Crystal, Space group, Case, measured, Method, Remark, Result
KSbP2S6, Pc, -, "KSbP2S6 (P21): volume = 24.63 Å³/atom (293 K, diffraction)", r2SCAN meta-GGA, -, mean atomic volume 26 Å³ per atom
beryllium zinc sulfide BeZnS2, R3m, +0.5% uniaxial strain along [0001], -, DFT (PBEsol), -, strain energy 0.176 meV per atom; uniaxial tensile stress (negative in compression) 0.782 GPa
GeF2, C2221, no spin, "GeF2 (P212121): cohesive energy = 4.19 eV per atom (heats of formation); GeF2 (orthorhombic, P212121): density = 3.64 g/cm³ (298 K)", r2SCAN meta-GGA, -, D_calc 3.28 g/cm^3; E_coh 4.05 eV/atom
AuCu3-type ScIn3, Pm-3m, -, -, DFT (PBEsol), -, ΔE_f -0.4 eV/atom
ordered Rb0.5Na0.5Au, I4/mcm, -, -, r2SCAN+rVV10, -, mean atomic volume 28 Å³ per atom
Li2In2GeSe6, Cc, -, -, r2SCAN+rVV10, -, magnetic moment 0.0 μ_B/atom
LiCdF3, Pm-3m, -, -, PET-MAD-S 1.6 (machine-learned potential), -, G_VRH 49.51 GPa; Young's modulus (Voigt–Reuss–Hill average) 127.0 GPa; C11 191.0 GPa; C12 50.90 GPa; C44 39.14 GPa; polycrystalline Poisson's ratio ν (Hill average) 0.283
AuTe2Cl, Cmcm, -, -, r2SCAN+rVV10, -, D_calc 7.59 g/cm^3; energy relative to competing phases -45 meV per atom; E_coh 2.88 eV/atom; density of states at the Fermi energy 0.06 per eV per atom
rubidium bismuth sulfide RbBiS2, R-3m, -, "band gap = 1.36 eV (300 K, thermal gap)", r2SCAN meta-GGA, -, theoretical band gap E_g 1.7 eV
barium beryllium silicide BaBeSi, P63/mmc, -, -, r2SCAN meta-GGA, -, D_calc 3.96 g/cm^3; energy relative to competing phases 129 meV per atom; E_coh 3.73 eV/atom; density of states at the Fermi energy 0.33 per eV per atom
SrPd4B, Pnma, -, -, "r2SCAN, from the optical spectrum", -, conduction-electron plasma energy 3.26 eV
Tl3TmTe6, C2/m, -, -, r2SCAN+rVV10, -, D_calc 7.63 g/cm^3; energy relative to competing phases 44 meV per atom; density of states at the Fermi energy 0.02 per eV per atom
defect chalcopyrite CdIn2Se4, I-4, -, "smallest direct gap = 1.49 eV (β, absorption edge)", PBE0@PBE, -, theoretical lowest direct bandgap 2.314 eV
calcium aluminum osmium oxide Ca2AlOsO6, P21/c, -, -, r2SCAN meta-GGA, -, D_calc 6.06 g/cm^3; energy relative to competing phases -21 meV per atom; E_coh 5.92 eV/atom
cadmium mercury zinc telluride CdHgZn2Te4, Cm, -, -, GLLB-SC, -, direction-averaged hole mass m_h (harmonic mean) 0.160 m₀
Sr2NH, R-3m, -, -, DFT (PBE), -, D_calc 3.94 g/cm^3; energy relative to competing phases -36 meV per atom; E_coh 3.30 eV/atom
In2AlPSb2, I-4m2, -, -, DFT (PBEsol), -, D_calc 4.969 g/cm^3; average nearest-neighbor distance 2.628 Å; a-axis lattice constant 4.371 Å; c-axis lattice parameter 18.58 Å; mean In-site bond distance (CN = 4) 2.690 Å
L12 LaPd3, Pm-3m, "-3.6% biaxial strain in the (001) plane, other dimensions held", -, r2SCAN meta-GGA, -, ρλ along the c-axis 17.84 10⁻¹⁶ Ω m²; strain energy 43.76 meV per atom; average in-plane stress (tensile positive) -11.66 GPa
Au, -, at 6 GPa, "Au (Fm-3m) at ambient pressure: longitudinal speed of sound = 3.24 km/s (polycrystal, 295 K), transverse speed of sound = 1.2 km/s (polycrystal, 295 K); Au (fcc, Fm-3m) at ambient pressure: Debye temperature = 170 K (298 K)", PET-OMAD-S (machine-learned potential), -, longitudinal sound velocity v_l (polycrystalline) 3.391 km/s; polycrystalline shear wave velocity 1.106 km/s; Θ_D (elastic) 147.7 K
RhTeCl, P2/m, -, -, r2SCAN+rVV10, -, D_calc 6.23 g/cm^3; E_coh 3.65 eV/atom; density of states at the Fermi energy 0.515 per eV per atom
B3 BeSe, -, -0.75% biaxial strain in the (001) plane, -, DFT (PBEsol), -, mean atomic volume 17 Å³ per atom
ordered BaTe0.75S0.25, Pm-3m, -, -, PET-OMAD-S (machine-learned potential), -, mean atomic volume 40 Å³ per atom
cubic BAs, F-43m, -, "refractive index = 3.02 (single crystal, at 778 nm, Brewster angle)", AM05, -, direction-averaged optical dielectric constant 9.798; directionally averaged long-wavelength refractive index 3.130; optical birefringence (extraordinary minus ordinary) 0.000
C54 TiSi2, Fddd, +0.75% uniaxial strain along [010], unstrained TiSi2 (Fddd): volume = 14.14 Å³/atom (diffraction), DFT-LDA, -, mean atomic volume 14 Å³ per atom
ThNbO4F, C2/c, -, -, r2SCAN meta-GGA, -, D_calc 6.18 g/cm^3; energy relative to competing phases 243 meV per atom; E_coh 6.87 eV/atom
sodium technetium fluoride NaTcF5, C2/c, -, -, r2SCAN meta-GGA, -, theoretical min. direct gap 1.90 eV
actinium ruthenium germanide AcRuGe, I41md, (110) surface plane, -, r2SCAN meta-GGA, -, γ_surf 1.1 J m-2
CeNiBN, P4/nmm, -, -, r2SCAN meta-GGA, the magnetic order is undecided, highest magnetic moment on any atom 0.43 Bohr magnetons; μ_0M 0.00 T; magnitude of the spin polarisation of the Fermi-level density of states 0.0 %; energy by which FM order is favored over the best competing order -1 meV per magnetic atom
AuBr2Cl, C2/m, -, -, r2SCAN+rVV10, -, mean atomic volume 30 Å³ per atom
copper vanadium fluoride CuVF6, P21/c, -, -, r2SCAN+U, -, magnetic moment 0.0 μ_B/atom
Sr2MnO3(OH), P21, -, -, r2SCAN+rVV10, -, highest magnetic moment on any atom 3.03 Bohr magnetons; μ_0M 0.00 T; energy by which FM order is favored over the best competing order -23 meV per magnetic atom
CdHgSSe, P3m1, -, -, r2SCAN+D3(BJ), -, ΔE_f -0.5 eV/atom